When rutile SnO2 (space group P42/mnm, tetragonal) (-3% uniaxial strain along [001]) is calculated with DFT (PBEsol), the cell parameter a is 4.827 angstrom, the lattice constant c is 3.120 angstrom, the density ρ is 6.886 g/cc, the mean NN distance is 2.050 angstrom, the distance from tin to the closest atom in its first coordination shell is 2.050 angstrom and the longest Sn–neighbour distance in the first coordination sphere is 2.083 angstrom. As measured, unstrained SnO2 (cassiterite, P42/mnm) has a density of 6.992 g/cm³ (299 K, X-ray diffraction). As measured, unstrained SnO2 (tetragonal, P42/mnm) has a = 4.738, c = 3.187 Å.
We ran hybrid DFT (HSE06) on C substituting for N (CN) (site 2 of 4) in Ge2TiSiN4O2 (space group P1, triclinic) (25% C) (remark: doubtful) and found that its computed largest spacing between adjacent energy levels near the Fermi level is 2.373 eV.
When ScPd2Sb (space group Fm-3m) is calculated with DFT (r2SCAN), the density ρ is 8.90 g/cc, the energy of cohesion is 4.54 eV per atom and the electronic DOS g(EF) is 0.324 per eV per atom.
When MnVSiO5 (space group Cc, monoclinic) is calculated with r2SCAN+U, the formation energy from the elements is -2.61 eV per atom.
We ran DFT (r2SCAN) on ordered Sc0.5In0.5N (space group P4/mmm, tetragonal) and found that its volume per atom is 12.1 Å3/atom.
When YNiSb (space group F-43m, cubic) is calculated with DFT (PBEsol), the volume per atom is 20.5 Å3/atom. When it is measured, the volume is 20.96 Å³/atom (diffraction).
We ran DFT (PBEsol) on K3TiPt2 (space group P-3m1) (wavelength: 633, thickness: 10) and found that its CIE 1976 colour parameter b* is 3, its CIELAB chroma C*ab is 3, its solar absorption efficiency of a flat surface is 49 %, its visible light transmittance of a film 10 nm thick is 53 %, its spectral bandwidth of optical hyperbolicity is 0.00 eV and its absolute reflectance anisotropy between polarizations at 633 nm is 10 points.
When LaAlSnS4 (space group P21, monoclinic) is calculated with DFT (r2SCAN), the volume per atom is 26.3 Å3/atom.
When Mn2B (space group I4/mcm, tetragonal) is calculated with PET-OMAD-S (machine-learned potential), the elastic modulus C44 is 196.3 GPa, the Voigt-Reuss-Hill Poisson ratio ν_VRH is 0.268, the polycrystalline longitudinal sound velocity is 8.200 km s⁻¹, the transverse elastic wave velocity in the polycrystal is 4.620 km s⁻¹ and the elastic Debye temperature θD is 749.9 K. Experiment gives Mn2B (phase not stated) a Debye temperature of 320 K (calorimetric, low-temperature specific heat).
When LuGaTeO6 (space group P312, trigonal) is calculated with r2SCANh, the computed bandgap energy is 4.96 eV.
When Nb2SiB2 (space group P4/mbm) (wavelength: 633, thickness: 10) is calculated with PBEsol, from the optical spectrum, the plasma frequency of the conduction electrons is 4.32 eV.
When Li5Fe3Si2O10 (space group C2, monoclinic) is calculated with r2SCAN+U, the density ρ is 4.06 g/cc and the signed distance to the hull of all other phases (positive above) is 109 meV per atom.
We ran DFT (PBEsol) on K4Li3Be3(BF4)F12 (space group R3c, rhombohedral) and found that its density ρ is 2.08 g/cc.
When KScSe2 (space group R-3m, rhombohedral) is calculated with r2SCAN+rVV10 (remark: without LO-TO splitting), the top zone-centre optical mode is 283 cm^-1.
We ran r2SCAN+U on Sr2CrO4 (space group I4/mmm) and found that its density ρ is 5.31 g/cc and its signed distance to the hull of all other phases (positive above) is -16 meV per atom.
We ran r2SCAN+rVV10 on K3Ru4P5 (space group P21/m) and found that its volume per atom is 22.1 Å3/atom.
When PbSnS3 (space group Pnma, orthorhombic) is calculated with r2SCAN+rVV10, the me* is 0.57 m0.
We ran DFT (r2SCAN) on GdPd2Hg (space group Fm-3m) (remark: the magnetic order is undecided) and found that its maximum on-site magnetic moment is 7.06 μB, its magnetization is 0.00 T, its absolute value of the spin polarization at EF is 0.0 % and its ferromagnetic stabilization energy relative to the lowest competing magnetic order is -4 meV per magnetic atom.
We ran r2SCAN+rVV10 on In2Po2Te (space group R3m, rhombohedral) and found that its density ρ is 7.20 g/cc, its signed distance to the hull of all other phases (positive above) is 34 meV per atom and its energy of cohesion is 2.82 eV per atom.
We ran DFT (r2SCAN) on NbMoGe4 (space group P4/mmm, tetragonal) and found that its volume per atom is 15.6 Å3/atom.
We ran DFT (PBEsol) on LiCu2VS4 (space group P-42m) and found that its formation energy from the elements is -0.77 eV per atom.
We ran PBEsol+DMFT at 600 K with a fixed double counting on TiCrAs (space group P4/nmm, tetragonal) (double counting: fixed, kelvin: 600) and found that its relative DMFT spectral weight of the magnetic ions at the poorer gap edge (taken as 0 for no gap or a gap set by a wide band) is 0.0 %.
When HgZn2Te3 (space group P63mc) is calculated with MACE-MPA-0 (machine-learned potential), the arithmetic mean of the Voigt and Reuss shear moduli is 17.81 GPa, the Young's modulus (Voigt–Reuss–Hill average) is 46.83 GPa, the elastic modulus C11 is 66.76 GPa, the elastic modulus C12 is 34.04 GPa, the elastic modulus C13 is 24.41 GPa and the elastic modulus C33 is 79.57 GPa.
We ran r2SCAN+rVV10 on Mn3SnTe4 (space group R-3m) and found that its maximum on-site magnetic moment is 4.39 μB, its magnetization is 0.00 T and its ferromagnetic stabilization energy relative to the lowest competing magnetic order is -100 meV per magnetic atom.